Within DFT-PBEsol, B2 RuSc (+1% biaxial strain parallel to (001), zero out-of-plane strain) (remark: doubtful: the k-mesh, or the interpolation on it, may be too coarse) is found to have a resistivity from phonons at 300 K (in the basal plane) of 8.431 μΩ cm, a resistivity from phonons at 300 K (along c) of 8.826 μΩ cm, an electron-phonon coupling constant λ of 0.442 and an electrons' mean free path at 300 K of 8.729 nm.

TiB2 (P6/mmm) (on the lattice of MgB2) was studied in DFT (r2SCAN), where its resistivity from phonons at 300 K (in the basal plane) equals 9.535 μΩ cm, its resistivity from phonons at 300 K (along c) equals 10.95 μΩ cm, its electron-phonon coupling constant λ equals 0.135 and its electrons' mean free path at 300 K equals 25.70 nm. As measured, unstrained TiB2 (P6/mmm) has a resistivity of 7 μΩ cm and a resistivity of 6.5 μΩ cm (single crystal, along c, 293 K).

Ta2NbN3 (P-62m) was studied in DFT-PBEsol, where its resistivity from phonons at 300 K (in the basal plane) equals 13.08 μΩ cm, its resistivity from phonons at 300 K (along c) equals 13.16 μΩ cm, its electron-phonon coupling constant λ equals 0.129 and its electrons' mean free path at 300 K equals 28.36 nm.

Within DFT-PBEsol, the yttrium carbide Y2C (R-3m, no. 166) ((0001)-plane biaxial strain: -2%) is found to have a resistivity from phonons at 300 K (in the basal plane) of 33.07 μΩ cm, a resistivity from phonons at 300 K (along c) of 82.25 μΩ cm, an electron-phonon coupling constant λ of 0.290 and an electrons' mean free path at 300 K of 4.821 nm. In experiments on unstrained Y2C (R-3m), the resistivity is 217 μΩ cm (polycrystal, 300 K) and the resistivity is 446 μΩ cm (293 K).

TaWCSi (P3m1, no. 156) was studied in DFT-PBEsol (remark: doubtful), where its resistivity from phonons at 300 K (in the basal plane) equals 74.74 μΩ cm, its resistivity from phonons at 300 K (along c) equals 63.00 μΩ cm, its electron-phonon coupling constant λ equals 0.962 and its electrons' mean free path at 300 K equals 1.906 nm.

TiTaN (P3m1) (on the lattice of TiWN) was studied in DFT-PBEsol, where its resistivity from phonons at 300 K (in the basal plane) equals 19.74 μΩ cm, its resistivity from phonons at 300 K (along c) equals 12.95 μΩ cm, its electron-phonon coupling constant λ equals 0.190 and its electrons' mean free path at 300 K equals 14.21 nm.

Within DFT-PBEsol, the W-Mo-Ag-Al compound WMoAgAl5 (P4/mmm, no. 123) (at the lattice parameters of WMoCuAl5) is found to have a resistivity from phonons at 300 K (in the basal plane) of 34.79 μΩ cm, a resistivity from phonons at 300 K (along c) of 21.54 μΩ cm, an electron-phonon coupling constant λ of 0.187 and an electrons' mean free path at 300 K of 22.38 nm.

Within DFT (r2SCAN), B2 LaMg (+1% uniaxial strain parallel to [001]) is found to have a resistivity from phonons at 300 K (in the basal plane) of 62.01 μΩ cm, a resistivity from phonons at 300 K (along c) of 59.40 μΩ cm, an electron-phonon coupling constant λ of 0.631 and an electrons' mean free path at 300 K of 2.886 nm.

the lutetium gold germanide LuAuGe (P6_3mc, no. 186) was studied in DFT-PBEsol (remark: doubtful), where its resistivity from phonons at 300 K (in the basal plane) equals 56.40 μΩ cm, its resistivity from phonons at 300 K (along c) equals 127.3 μΩ cm, its electron-phonon coupling constant λ equals 0.155 and its electrons' mean free path at 300 K equals 18.34 nm. In experiments on it, the resistivity is 90 μΩ cm (polycrystal, 300 K).

InBNSb (R3m, no. 160) was studied in DFT-PBEsol (remark: doubtful), where its resistivity from phonons at 300 K (in the basal plane) equals 34.06 μΩ cm, its resistivity from phonons at 300 K (along c) equals 64.76 μΩ cm, its electron-phonon coupling constant λ equals 0.280 and its electrons' mean free path at 300 K equals 15.11 nm.

the titanium tantalum carbide TiTa2C3 (P-3m1, no. 164) (at the lattice parameters of ZrTa2C3) was studied in DFT-PBEsol, where its resistivity from phonons at 300 K (in the basal plane) equals 25.04 μΩ cm, its resistivity from phonons at 300 K (along c) equals 24.01 μΩ cm, its electron-phonon coupling constant λ equals 0.746 and its electrons' mean free path at 300 K equals 3.825 nm.

Ti2CN (P4/mmm, no. 123) (1:1 superlattice) was studied in DFT (r2SCAN), where its resistivity from phonons at 300 K (in the basal plane) equals 16.63 μΩ cm, its resistivity from phonons at 300 K (along c) equals 14.00 μΩ cm, its electron-phonon coupling constant λ equals 0.490 and its electrons' mean free path at 300 K equals 6.594 nm.

L12 TaCo3 (Pm-3m) (-1% uniaxial strain along [001]) was studied in DFT-PBEsol, where its resistivity from phonons at 300 K (in the basal plane) equals 11.47 μΩ cm, its resistivity from phonons at 300 K (along c) equals 11.56 μΩ cm, its electron-phonon coupling constant λ equals 0.179 and its electrons' mean free path at 300 K equals 9.791 nm.

Within DFT-PBEsol, Ti3CN2 (I4/mmm, no. 139) is found to have a resistivity from phonons at 300 K (in the basal plane) of 13.55 μΩ cm, a resistivity from phonons at 300 K (along c) of 17.28 μΩ cm, an electron-phonon coupling constant λ of 0.480 and an electrons' mean free path at 300 K of 6.148 nm.

Within DFT (r2SCAN), D022 Al3Ti (3 GPa) is found to have a resistivity from phonons at 300 K (in the basal plane) of 8.596 μΩ cm, a resistivity from phonons at 300 K (along c) of 9.338 μΩ cm, an electron-phonon coupling constant λ of 0.162 and an electrons' mean free path at 300 K of 17.05 nm. As measured, Al3Ti (I4/mmm) has a resistivity of 20 μΩ cm (film, approximate value).

Within DFT (r2SCAN), Li3Al2 (R-3m) (on the lattice of Li3In2) is found to have a resistivity from phonons at 300 K (in the basal plane) of 19.62 μΩ cm, a resistivity from phonons at 300 K (along c) of 22.69 μΩ cm, an electron-phonon coupling constant λ of 0.397 and an electrons' mean free path at 300 K of 10.13 nm.

Within DFT-PBEsol, the Ta-W compound TaW2 (I4/mmm, no. 139) is found to have a resistivity from phonons at 300 K (in the basal plane) of 3.358 μΩ cm, a resistivity from phonons at 300 K (along c) of 4.011 μΩ cm, an electron-phonon coupling constant λ of 0.153 and an electrons' mean free path at 300 K of 29.04 nm.

α-NiS (5 GPa) was studied in DFT (r2SCAN), where its resistivity from phonons at 300 K (in the basal plane) equals 48.53 μΩ cm, its resistivity from phonons at 300 K (along c) equals 25.26 μΩ cm, its electron-phonon coupling constant λ equals 0.627 and its electrons' mean free path at 300 K equals 3.487 nm.

Within DFT-PBEsol, fcc Cu (+3% uniaxial strain parallel to [111]) is found to have a resistivity from phonons at 300 K (in the basal plane) of 1.711 μΩ cm, a resistivity from phonons at 300 K (along c) of 1.839 μΩ cm, an electron-phonon coupling constant λ of 0.123 and an electrons' mean free path at 300 K of 38.79 nm. Experimentally, unstrained Cu (Fm-3m) has an electron–phonon coupling constant of 0.08 (femtosecond pump-probe reflectivity). Experimentally, unstrained Cu (fcc, Fm-3m) has a resistivity of 1.69 μΩ cm (298 K) and a resistivity of 1.7 μΩ cm (bulk).

Within DFT-PBEsol, the Hf-Au compound Hf2Au (I4/mmm, no. 139) ((001)-plane biaxial strain: +1.6%) is found to have a resistivity from phonons at 300 K (in the basal plane) of 33.82 μΩ cm, a resistivity from phonons at 300 K (along c) of 38.39 μΩ cm, an electron-phonon coupling constant λ of 0.402 and an electrons' mean free path at 300 K of 6.632 nm.

Within DFT-PBEsol, MoRh3 (P-6m2) is found to have a resistivity from phonons at 300 K (in the basal plane) of 12.44 μΩ cm, a resistivity from phonons at 300 K (along c) of 26.28 μΩ cm, an electron-phonon coupling constant λ of 0.489 and an electrons' mean free path at 300 K of 4.980 nm.

Within DFT-PBEsol, AlB2-type NbB2 (P6/mmm) (at 6 GPa) is found to have a resistivity from phonons at 300 K (in the basal plane) of 7.837 μΩ cm, a resistivity from phonons at 300 K (along c) of 7.547 μΩ cm, an electron-phonon coupling constant λ of 0.653 and an electrons' mean free path at 300 K of 8.403 nm. As measured, NbB2 (P6/mmm) at ambient pressure has a resistivity of 32 μΩ cm (300 K), a resistivity of 12 μΩ cm (295 K, handbook value) and an electron–phonon coupling constant of 0.36 (polycrystal, by McMillan's formula, McMillan formula from calorimetric Tc and Debye temperature).

AlB2-type HfB2 (P6/mmm, no. 191) was studied in DFT (r2SCAN), where its resistivity from phonons at 300 K (in the basal plane) equals 4.673 μΩ cm, its resistivity from phonons at 300 K (along c) equals 5.673 μΩ cm, its electron-phonon coupling constant λ equals 0.134 and its electrons' mean free path at 300 K equals 46.22 nm. As measured, it has a resistivity of 11 μΩ cm and a resistivity of 10 μΩ cm.

the scandium gold germanide ScAuGe (P6_3mc, no. 186) (5 GPa) was studied in DFT-PBEsol (remark: doubtful), where its resistivity from phonons at 300 K (in the basal plane) equals 39.02 μΩ cm, its resistivity from phonons at 300 K (along c) equals 112.9 μΩ cm, its electron-phonon coupling constant λ equals 0.341 and its electrons' mean free path at 300 K equals 47.35 nm. In experiments on ScAuGe (P63mc) at ambient pressure, the resistivity is 60 μΩ cm (polycrystal, 300 K).